Calculated properties

r²SCAN+U predicts that NH4NaNi3(P2O7)2·2H2O [C2/c, no. 15] has a cell volume per atom of 10.0 Å3/atom. As measured, it has a volume of 9.92 Å³/atom (diffraction).

GGA-PBEsol gives Ca4ZnPb2 [R-3m, no. 166] a cell volume per atom of 30.4 Å3/atom.